Formula, Space group, System, Functional, Remark, Result, observed
Rb3Pr3P4S16, P-1, interstitial Pr, r2SCAN+rVV10 with HSE06 band edges, further charges may be stable; 4f levels left out, (1-/3-) transition level above the valence band 3.06 eV; (1-/3-) transition level below the conduction band 0.21 eV, -
Mg3Sn5, "Pmmm, No. 47", -, LDA, -, formation energy per atom -0.1 eV per atom, -
triclinic copper(II) tungstate, -, -, HSE06, not the ground state, calculated electronic gap between occupied and empty levels 2.919 eV; maximum site-projected spin moment 0.781 Bohr magnetons, ordered moment 0.67 μB (for Cu)
Ni(BF4)2, "C2/c, No. 15", -, r2SCAN+U+rVV10, -, fully spin-polarised energy range at the top of the valence band 0.11 eV; opposite-spin conduction band edge above the CBM 2.49 eV, -
manganochromite (manganese chromite), -, -, r2SCAN, -, calculated density 4.97 g cm⁻³; decomposition energy ΔEd (compound minus competing phases) -37 meV per atom; crystal binding energy relative to isolated atoms 5.43 eV per atom, density 4.97 g/cm³ (spinel)
RbLi2AcSb2, "P-3m1, No. 164", -, r2SCAN+rVV10, -, electron effective mass 0.69 mₑ, -
Y2Pt3AuSn4, "P-4m2, No. 115", -, r2SCAN, -, ε2^inter(3 eV) 12; ε2^inter(5 eV) 6.7, -
Zn3BeSe4, "P-43m, No. 215", "Se vacancy defect, at the allowed chemical potentials that minimize its formation energy", r2SCAN with HSE06 band edges, -, E_form at the VBM (q = +2) -0.46 eV; E_form at the VBM (q = +1) 1.28 eV; E_form at the VBM (q = 0) 2.04 eV; E_form at the VBM (q = -1) 4.79 eV; E_form at the VBM (q = -2) 7.11 eV; E_form at the VBM (q = -3) 10.91 eV, -
rhombohedral BTO, -, -, r2SCAN, -, largest electro-optic tensor element rij 26.9 pm/V; maximum n³r 311 pm/V; maximum n³r/ε with ε along the applied field 11.3 pm/V, -
ordered Cd0.5Zn0.5Se, "Cm, No. 8", "Cd vacancy defect, Wyck. 2a, frac. coords. 0 0 0, most defect-favoring growth limit", r2SCAN+rVV10 with HSE06 band edges, -, E_form at the VBM (q = +2) 1.82 eV; E_form at the VBM (q = 0) 2.32 eV; E_form at the VBM (q = -1) 2.32 eV; E_form at the VBM (q = -2) 3.24 eV, -
SrPtAs, "P63/mmc, No. 194", -, r2SCAN, without LO-TO splitting, highest optical phonon frequency at Γ 209 cm^-1, -
RhPt6Au, P4/mmm, -, r2SCAN, -, shear modulus 71.3 GPa; Young's modulus E 195 GPa; Poisson ratio 0.37; calculated density 19.8 g cm⁻³; B 246 GPa; universal anisotropic index 0.37, -